[DFT (PBEsol)] Hf5MoIr4 [No. 123]: energy of formation = -0.7 eV/atom
[WC] Ga5AlAs4Sb2 [P3m1] (remark: doubtful: it includes the strain energy of another functional's geometry): energy of formation = -0.2 eV/atom
[DFT (r2SCAN)] Ta6FeIn [No. 200]: energy of formation = 0.1 eV/atom
[DFT (r2SCAN)] Nd2B8O15 [P2/c]: energy of formation = -2.9 eV/atom
[r²SCAN+rVV10] C18H17Cl2NO5 [No. 1]: energy of formation = -0.2 eV/atom
[DFT (r2SCAN)] YZrGe2 [No. 11]: energy of formation = -0.9 eV/atom
[DFT (PBE)] EuPO4 [No. 14]: energy of formation = -2.7 eV/atom; vs measured: formation enthalpy = -1870 kJ/mol, or -3.231 eV/atom (powder, 298 K, oxide melt solution calorimetry)
[DFT (PBEsol)] BaCaCdPBi [No. 36]: energy of formation = -0.8 eV/atom
[MACE-MPA-0 (machine-learned potential)] Fe2Co4ZnSi [No. 123], 1/1 superlattice: energy of formation = -0.2 eV/atom
[r²SCAN+rVV10] SrPtGe [No. 198]: energy of formation = -1.0 eV/atom
[SCAN] AlAsO4 [No. 65]: energy of formation = -2.2 eV/atom; vs measured: AlAsO4 (P3121): formation enthalpy = -1431.1 kJ/mol (298.15 K)
[BLYP] MnGa2Al6 [No. 189] (remark: doubtful: it includes the strain energy of another functional's geometry): energy of formation = 0.0 eV/atom
[DFT (r2SCAN)] Ta2Ir2Au [No. 127]: energy of formation = -0.5 eV/atom
[r²SCAN+rVV10] NaAgPbCl4 [No. 74]: energy of formation = -1.4 eV/atom
[DFT (PBEsol)] Sr2ScAuO6 [No. 225]: energy of formation = -2.2 eV/atom
[r²SCAN+rVV10] Hg2SiF5 [No. 8]: energy of formation = -2.5 eV/atom
[TPSS] CdAlAsSe [R3m]: energy of formation = -0.5 eV/atom
[DFT (r2SCAN)] CsYCu2P2 [No. 164]: energy of formation = -0.8 eV/atom
[DFT (r2SCAN)] Hg2In30O46(O2) [No. 1]: energy of formation = -1.7 eV/atom
[SevenNet-l3i5+D3(BJ) (machine-learned potential)] Ca3MgF8 [No. 71]: energy of formation = -3.9 eV/atom
[DFT (r2SCAN)] CaCo2SiSb [No. 107]: energy of formation = -0.4 eV/atom
[DFT (r2SCAN)] Au(Al1−xGax)2 (x = 0.762) [No. 225], substitutionally disordered alloy: energy of formation = -0.3 eV/atom
[DFT (r2SCAN)] La2Rh3In5 [No. 36]: energy of formation = -0.7 eV/atom
[DFT (r2SCAN)] Ga2GeO5 [No. 12]: energy of formation = -2.0 eV/atom